Computed values

Q: What does DFT (r2SCAN) give for Na4Ge2S5 (P-1)?
A: The electron effective mass for density of states calculations is 1.2 m_e, the N<sub>c</sub> at 300 K is 3.3e+19 cm⁻³, the E<sub>CB2</sub> − E<sub>CB1</sub> is 0.53 eV, the m<sub>h</sub>* is 2.7 m_e, the hole density-of-states effective mass is 5.0 m_e and the valence-band effective DOS at 300 K is 2.8e+20 cm⁻³.

Q: What does DFT (r2SCAN) give for Y<sub>2</sub>Ag<sub>2</sub>In<sub>3</sub> (C2/m)?
A: The mean Bader basin volume V<sub>Bader</sub> of Y is 18.1 Å^3, the mean Bader basin volume V<sub>Bader</sub> of Ag is 25.2 Å^3 and the mean Bader basin volume V<sub>Bader</sub> of In is 25.8 Å^3.

Q: What does DFT (r2SCAN) give for Mg<sub>3</sub>Cu<sub>8</sub>In (P3m1)?
A: The L* (CIELAB colour) is 86, the CIELAB a* is 1, the colour coordinate b* is 3 and the CIELAB chroma is 4.

Task: estimate the DFT (r2SCAN) result for Nb<sub>2</sub>V<sub>4</sub>Mo<sub>3</sub> (C2/m).
Answer: average Bader charge of Nb 0.25 e, average Bader charge of V 0.45 e and average Bader charge of Mo -0.76 e

Q: What does r2SCAN+rVV10 with HSE06 band edges give for a vacancy on the Ga sublattice (VGa) in ε-GaSe (2g site at (0, 0, 0.08)) (remark: further charges may be stable)?
A: The ZPL for capture of a valence-band hole (initial charge state -2) is 1.60 eV, the relaxation energy for hole capture in charge state -2 is 0.34 eV, the ⟨ħω⟩ (h⁺ capture, initial q = -2) is 13 meV, the S (Huang–Rhys, lower bound) for h⁺ capture at q = -2 is 26.8, the classical barrier height E<sub>b</sub> for nonradiative h⁺ capture at q = -2 is 1.19 eV and the luminescence band maximum for radiative capture of a hole by the defect with charge -2 is 1.27 eV.

Q: What does DFT (r2SCAN) give for HfZr2Ni2Pd2P4 (Pm)?
A: The L* (CIELAB colour) is 75, the CIELAB a* is 1, the colour coordinate b* is 3 and the CIELAB chroma is 3.

Q: What does DFT (r2SCAN) give for Ti<sub>4</sub>Ru<sub>5</sub>Ga (P4/mmm)?
A: The cell volume per atom is 14.2 Å3/atom.

Q: What does DFT (r2SCAN) give for the (0001) facet of MAX-phase Cr<sub>2</sub>AlC (outermost layer Cr, subsurface C)?
A: The work function φ is 5.17 eV.

Task: estimate the r2SCAN+rVV10 with HSE06 band edges result for W(110) on ZnAl2O4(001) (spinel structure).
Answer: Schottky barrier to the conduction band 2.58 eV

Task: estimate the r2SCAN+SOC result for holes in CaTi5O11 (Pnma) (remark: The holes are so heavy that they may hop rather than move in bands, which the calculation assumes).
Answer: Seebeck coefficient (1e+18 cm⁻³ doping, 600 K) 792 μV/K, Seebeck coefficient (1e+19 cm⁻³ doping, 600 K) 594 μV/K, Seebeck coefficient (1e+20 cm⁻³ doping, 600 K) 395 μV/K and Seebeck coefficient (1e+21 cm⁻³ doping, 600 K) 196 μV/K

Task: estimate the r2SCAN+rVV10 with HSE06 band edges result for interstitial S in bismuthinite (Bi2S3) (Pnma).
Answer: zero-phonon line (ZPL) for electron capture at q = +4 1.00 eV, Franck–Condon relaxation energy on electron trapping by the +4 charge state 0.92 eV, mean energy of the phonons coupled to electron capture by a center of charge +4 16 meV, HR factor S, lower limit (e⁻ capture, charge state +4) 57.4 and classical nonradiative multiphonon (NMP) barrier for electron capture in charge state +4 0.00 eV

Task: estimate the r2SCAN+SOC result for ZnSiTeO<sub>6</sub> (P-31c).
Answer: valence-band spin-splitting energy 0.00 meV, valence-band spin-splitting strength α<sub>v</sub> 0.00 eV Å, SOC-induced conduction-band spin splitting 0.00 meV and conduction band spin splitting parameter α<sub>c</sub> 0.00 eV Å

Task: estimate the DFT (r2SCAN) result for CaSiN2 (Cmce).
Answer: cell volume per atom 12.6 Å3/atom
In experiments on CaSiN2 (Pbca), the volume is 12.11 Å³/atom (150 K, diffraction).

Task: estimate the r2SCAN with HSE06 band edges result for a Ca self-interstitial (Ca<sub>i</sub>) in aragonite CaCO<sub>3</sub> (Pnma) (at the allowed chemical potentials that minimize its formation energy) (remark: further charges may be stable).
Answer: ΔH<sub>f</sub> (E<sub>F</sub> = E<sub>VBM</sub> + E<sub>g</sub>/2) 3.74 eV

Q: What does r2SCAN+rVV10 give for GaUI<sub>4</sub> (C2/m)?
A: The convex hull distance ΔE<sub>hull</sub> is 82 meV atom⁻¹, the cohesive energy of the solid is 3.35 eV per atom, the ρ<sub>calc</sub> is 5.36 g/cm^3 and the SOC-corrected formation energy is -0.837 eV per atom.

Q: What does DFT (r2SCAN) give for CrB-type NbB (Cmcm) (at 600 K)?
A: The third-order force as a percentage of the second-order force for classical thermal displacements is 14, the percentage share of four-phonon interactions in the scattering of heat-conducting phonons is 21 and the percentage contribution of tunneling to thermal conductivity is 0.00.

Q: What does DFT (r2SCAN) give for Sr2Re6S11 (R-3c) (at 600 K)?
A: The κ<sub>L</sub> is 0.96 W/m-K, the isotopically pure κ<sub>ph</sub> is 0.97 W/m-K, the lattice thermal conductivity of a polycrystal with 100 nm grains is 0.77 W/m-K, the thermal diffusivity of the lattice is 0.48 mm²/s, the isochoric volumetric heat capacity is 2.00 MJ/(m³ K) and the C<sub>v</sub>-weighted anharmonic phonon linewidth as % of frequency is 2.5.

Q: What does r2SCAN+rVV10 give for Mg3In2Se6 (R3)?
A: The hole eff. mass (ab plane) is 4.5 m_e and the m<sub>h</sub>* (∥ c) is 0.48 m_e.

Task: estimate the DFT (r2SCAN) result for CaFe2O4-type BaLa<sub>2</sub>O<sub>4</sub>.
Answer: slope of E<sub>g</sub> versus pressure -22.8 meV/GPa, calculated bandgap volume deformation potential α<sub>V</sub> 1.87 eV, calculated logarithmic volume derivative of the minimum direct bandgap 1.36 eV and modulus of hydrostatic compression 82.0 GPa

Task: estimate the DFT (r2SCAN) result for Ta2Nb (I4/mmm).
Answer: ħω_p 8.13 eV, Fermi-surface rms average of v<sub>F</sub> 5.97 ×10⁵ m/s, electrical resistivity times electron MFP 4.69 ×10⁻¹⁶ Ω m², ω<sub>p</sub>,min 7.40 eV, highest plasma frequency ω<sub>p</sub> in any direction 8.48 eV and resistivity × MFP along the best axis 4.28 ×10⁻¹⁶ Ω m²

Task: estimate the DFT (r2SCAN) result for K2NaAlH6 (Fm-3m).
Answer: average K vibrational frequency ω<sub>av</sub> 122 cm^-1, average Na vibrational frequency ω<sub>av</sub> 174 cm^-1, average Al vibrational frequency ω<sub>av</sub> 286 cm^-1 and average H vibrational frequency ω<sub>av</sub> 931 cm^-1

Q: What does HSE06+SOC give for ordered BiTe<sub>0.5</sub>S<sub>2.5</sub> (Cmcm)?
A: The Seebeck coefficient at zero doping and T = 300 K is -489 μV/K, the Seebeck coefficient at zero doping and T = 600 K is -326 μV/K and the Seebeck coefficient at zero doping and T = 900 K is -247 μV/K.

Task: estimate the DFT-PBEsol result for Ga4SnSb2Se (I-42m) (remark: without LO-TO splitting).
Answer: highest-frequency Γ mode without LO–TO splitting 228 cm^-1

Task: estimate the r2SCAN+D4 result for Cs2AgBiCl6 double perovskite (Fm-3m).
Answer: calculated energy gap 2.18 eV
Experiment gives Cs2AgBiCl6 (Fm-3m) a band gap of 2.77 eV (double perovskite).

Task: estimate the DFT (r2SCAN) result for Hg2Mo2O7 (P-1) (at 300 K).
Answer: median v<sub>g</sub> of heat-carrying phonons along the direction of lowest κ 1.0 km s⁻¹ and median relaxation time τ of the heat carriers in the most thermally resistive direction 9.9 ps

Q: What does r2SCAN+U give for Ti<sub>2</sub>VO<sub>5</sub> (C2/c)?
A: The cell volume per atom is 10.7 Å3/atom.

Q: What does DFT (r2SCAN) give for MgPt<sub>2</sub> (I4<sub>1</sub>/amd)?
A: The shear modulus is 74.5 GPa, the E-modulus is 196 GPa, the Poisson's ratio (μ) is 0.32, the ρ<sub>calc</sub> is 14.9 g/cm^3, the modulus of hydrostatic compression is 180 GPa and the elastic anisotropy (universal index) is 0.46.

Q: What does r2SCAN+rVV10 give for GeSbTe<sub>3</sub> (R3m)?
A: The stiffness coefficient c<sub>11</sub> is 64.8 GPa, the stiffness coefficient c<sub>12</sub> is 36.7 GPa, the stiffness coefficient c<sub>13</sub> is 20.1 GPa, the stiffness coefficient c<sub>33</sub> is 35.7 GPa, the stiffness coefficient c<sub>44</sub> is 7.8 GPa and the stiffness coefficient c<sub>14</sub> is -3.0 GPa.

Task: estimate the r2SCAN+rVV10 result for PdO2 (P63mc) (at 300 K).
Answer: median mean free path of heat-carrying phonons 220 nm, median speed of heat-carrying phonons 4.5 km s⁻¹ and median heat-carrier lifetime 31 ps

Task: estimate the r2SCAN+rVV10 result for NaGdTeS (R3m).
Answer: EFG tensor eigenvalue V<sub>zz</sub> for Na -0.036 ×10²¹ V/m², Na quadrupolar asymmetry parameter η<sub>Q</sub> 0.00, magnitude of C<sub>Q</sub>(Na) 0.089 MHz, highest nuclear quadrupole resonance frequency of sodium 0.045 MHz, EFG tensor eigenvalue V<sub>zz</sub> for Gd 3.17 ×10²¹ V/m² and Gd quadrupolar asymmetry parameter η<sub>Q</sub> 0.01

Q: What does r2SCAN+rVV10 give for Cs3TlSb2 (Ibam)?
A: The shortest Tl–Sb bond length is 2.99 Å and the shortest Cs–Sb bond length is 3.75 Å.

Task: estimate the DFT (r2SCAN) result for Ru2Be3 (P4/mbm).
Answer: density of states at the Fermi level 0.074 per eV per atom